CdSn7O8 (Pmm2) / r2SCAN+rVV10 / DOS within ~0.4 eV of EF 0.096 states/eV per atom
Pb2(SO4)F2 (C2/c), Dy substituting for Pb / DD-RSH-CAM (remark: 4f levels left out) / E(-/+) - E_VBM 4.89 eV / E_CBM - E(-/+) 1.62 eV
CaCuScSe3 (Cmcm) / r2SCAN / average partial charge on calcium by Bader partitioning 1.52 e / average partial charge on copper by Bader partitioning 0.29 e / average partial charge on scandium by Bader partitioning 1.79 e / average partial charge on selenium by Bader partitioning -1.20 e
Li3Er2BiS6 (C2/m) / r2SCAN / m*h,a 0.66 m₀ / hole effective mass along b 1.2 m₀ / effective mass of holes along c* 1.8 m₀
Mg2IrZn (Cmcm) / r2SCAN / B0 94 GPa
Au3In3Sb (R-3) / r2SCAN / L* 90 / color coordinate a* 1 / yellowness (b*) 1 / metric chroma C*ab 1
In7AlAs8 (P3m1), (11-20)-oriented surface / r2SCAN+rVV10 / surface energy σ 0.7 J m⁻²
Sc4AuAg2In (R-3m), neutral vacancy on the Ag sublattice, simulation box of 32 atoms / r2SCAN+SOC / DOS within ~0.4 eV of EF 0.769 states/eV per atom
Mg2Cd2TeSe3 (C2), In substituting for Cd / r2SCAN+rVV10 with HSE06 band edges (remark: further charges may be stable) / number of unpaired electrons in the +1 charge state 0.00 / number of unpaired electrons in the 0 charge state 1
I4/mcm Pt3Ge(112) on Pnma MoO3(100) / r2SCAN+rVV10 with HSE06 band edges (remark: this method failed a lab check: a barrier's change between two metals on one substrate) / electron injection barrier 0.260 eV / hole injection barrier 2.94 eV
Sr3MnSi2O8 (P-3m1) / r2SCAN+U / VB1–VB2 splitting in the spin channel of the VBM 0.06 eV
WZ InP, conduction-band electrons / PBEsol on HSE06 bands+SOC / charge-carrier drift mobility μ at a temperature of 300 K 4300 cm²/(V s) / weighted mobility (T = 300 K) 120 cm²/(V s) / diffusivity at 300 K 110 cm²/s / momentum relaxation time at 300 K 250 fs / percentage of resistivity due to acoustic-phonon scattering, rounded to the nearest 5 percent 0.00 / conductivity effective mass at 300 K 0.10 m₀
Co3GaAl2 (P4/mmm), Hg substituting for Ga, 1-in-4 replacement / PBEsol+DMFT / max. long-lived d moment (PM state) 0.166 μ_B / largest instantaneous d-shell magnetic moment 1.347 μ_B
tetragonal WSi2 (I4/mmm), isolated P impurity / r2SCAN (remark: it replaces Si; with a chemical potential of -0.46 eV for the replaced atom) / heat of solution ΔH_sol from the pure element 0.06 eV
C10H18O4S2 (P21/c) / r2SCAN+rVV10 / average Bader volume of C 9.6 Å³ / average Bader volume of H 6.5 Å³ / average Bader volume of O 17.9 Å³ / average Bader volume of S 6.2 Å³
BaYAuTeSe2 (Cmcm) / r2SCAN+SOC (remark: The undoped crystal's own electrons and holes change the coefficient by 10 μV/K or more up to 10¹⁸ per cm³ at 900 K, and the second set's often at heavier doping and lower temperature too. Those values hang on the gap, and on giving electrons and holes the same relaxation time. r2SCAN usually makes a gap too narrow. HSE06 gives these bands a gap of 1.43 eV) / undoped a-axis Seebeck coefficient at 600 K 128 uV/K / undoped a-axis Seebeck coefficient at 900 K 30 uV/K / intrinsic Seebeck coefficient along the b axis at 600 K -907 uV/K / intrinsic Seebeck coefficient along the b axis at 900 K -682 uV/K / Seebeck coefficient along c at zero doping and T = 600 K 506 uV/K / Seebeck coefficient along c at zero doping and T = 900 K 357 uV/K
P63/mmc Ti3Al(0001) on P63/mmc Hf3Al3C5(0001) / r2SCAN+rVV10 / work of separation (WoS) 3.41 J m⁻² / minimum atom–atom distance between film and substrate 2.58 Å / contact potential 1.09 eV
ErWO4Cl (C2/m) / r2SCAN / number of 3p electrons per chlorine atom in filled states 5.5 / mean energy of the filled chlorine 3p states measured from the valence band edge -1.08 eV
AgCdAlTe3 (Cm) / r2SCAN and r2SCAN+rVV10 / largest component of the Pockels tensor 7.18 pm/V / maximum n³r 155 pm/V / maximum n³r/ε with ε along the applied field 15.4 pm/V
YAcBi2O6 (R3) / r2SCAN / electron density-of-states effective mass 2.4 m₀ / effective conduction band density of states (300 K) 9.3e+19 per cm³ / energy separation to the next conduction band 0.40 eV / mh 2.9 m₀ / hole DOS effective mass 9.7 m₀ / effective DOS Nv (T = 300 K) 7.5e+20 per cm³
Rb2BeVS4 (Fddd) / r2SCAN+rVV10 / magnetic moment per atom 0.1 μ_B/atom
SrZrNbIr2 (I-4m2) / r2SCAN / Zr NQCC (absolute value) 54.0 MHz / highest NQR transition frequency for Zr 16.2 MHz / principal component of the electric field gradient at the niobium site 9.14 ×10²¹ V/m² / EFG asymmetry (Nb) 0.00 / Nb NQCC (absolute value) 70.7 MHz / highest NQR transition frequency for Nb 11.8 MHz
BiRuTe (P21/c) / r2SCAN+SOC (remark: The undoped crystal's own electrons and holes change the coefficient by 10 μV/K or more up to 10¹⁹ per cm³ at 600 K and up to 10²⁰ at 900 K, and the second set's often at heavier doping and lower temperature too. Those values, of which some even have their sign reversed, hang on the gap, and on giving electrons and holes the same relaxation time. r2SCAN usually makes a gap too narrow. HSE06 gives these bands a gap of 0.76 eV) / electrical conductivity per relaxation time σ/τ of the undoped material at 300 K 0.00092 ×10¹⁸ per Ω m s / electrical conductivity per relaxation time σ/τ of the undoped material at 600 K 0.14 ×10¹⁸ per Ω m s / electrical conductivity per relaxation time σ/τ of the undoped material at 900 K 0.98 ×10¹⁸ per Ω m s
Al (R-3m) / HSE06 / V/N 16 A^3/atom [measured: Al (Fm-3m): volume = 16.41 Å³/atom (diffraction)]